Calculated properties

Crystal; Space group; Case; lab value; Method; Remark; Result
PrRu4P12; No. 204; -; -; hybrid DFT (HSE06); -; formation energy -0.8 eV per atom
KTbMo2O8; No. 60; -; -; DFT (r2SCAN); -; bulk modulus 35 GPa
SnVAsO6; No. 149; -; -; DFT-PBEsol; "not the ground state; without LO-TO splitting"; highest zone-center phonon 585 cm⁻¹
MgAg3; No. 59; -; -; DFT-PBEsol; -; "lowest optical phonon at the zone centre (negative if imaginary) 73.83 cm⁻¹; reflectance at 589 nm 89.16 %; extinction coefficient at 589 nm 4.284; extinction coefficient at 193 nm 1.331"
yttrium phosphate (110)/zinc oxide (11-20); -; -; -; r2SCAN+rVV10 with HSE06 band edges; -; "valence offset (film less substrate) -1.53 eV; conduction offset (film less substrate) 3.82 eV"
Sr2AgGa4Ge3; P-4m2; -; -; DFT (r2SCAN); -; "field gradient Vzz (Sr) -1.28 ×10²¹ V/m²; field gradient's asymmetry (Sr) 0.85; quadrupole coupling size (Sr) 9.43 MHz; highest NQR line (Sr) 1.48 MHz; field gradient Vzz (Ag) -6.55 ×10²¹ V/m²; field gradient's asymmetry (Ag) 0.00"
V2W5Mo; No. 55; -; -; DFT (r2SCAN); -; states at the Fermi level 0.38 per eV per atom
AcTc2O8Br; No. 12; -; -; DFT (r2SCAN); -; "electron density of states mass 2.0 m_e; effective density of conduction states at 300 K 6.9e+19 per cm³; distance to the next conduction band 0.01 eV; hole mass 22 m_e; hole density of states mass 21 m_e; effective density of valence states at 300 K 2.4e+21 per cm³"
Cs5UO6; No. 12; -; -; DFT (r2SCAN); -; net spin moment (with spin-orbit coupling) 0.61 μB per formula unit
Y3Mg2Al; No. 123; -; -; hybrid DFT (HSE06); -; density of states within about 0.2 eV of the Fermi level 0.685 states/eV per atom
2H-tantalum(IV) sulfide; No. 194; -1.2% uniaxial deformation along [1-100]; unstrained TaS2 (P63/mmc): volume = 19.18 Å³/atom (diffraction); optB88-vdW; -; volume 19 Å³ per atom
Ca2Pt5InAl2; No. 127; -; -; DFT (r2SCAN); -; resistivity times mean free path along worst axis 20.3 ×10⁻¹⁶ Ω m²
SrCa5P4; No. 12; -; -; r2SCAN+rVV10; -; "mean Bader charge (Sr) 1.40 e; mean Bader charge (Ca) 1.40 e; mean Bader charge (P) -2.10 e"
Tl3LaSm2S6; No. 12; -; -; r2SCAN+rVV10; -; "field gradient Vzz (La) 5.48 ×10²¹ V/m²; field gradient's asymmetry (La) 0.16; quadrupole coupling size (La) 27.3 MHz; highest NQR line (La) 5.83 MHz"
junction between In0.5625Ga0.4375As0.5625Sb0.4375 and Al0.9375Ga0.0625As0.0625Sb0.9375, strained to InAs (110); -; -; -; HSE06 + spin-orbit coupling; -; "electron barrier from the first layer into the second 1.016 eV; hole barrier from the first layer into the second 0.124 eV; calculated first layer's gap 0.265 eV; calculated second layer's gap 1.406 eV"
Fe2MnCo5Al4; No. 139; -; -; DFT-PBEsol; -; formation energy -0.3 eV per atom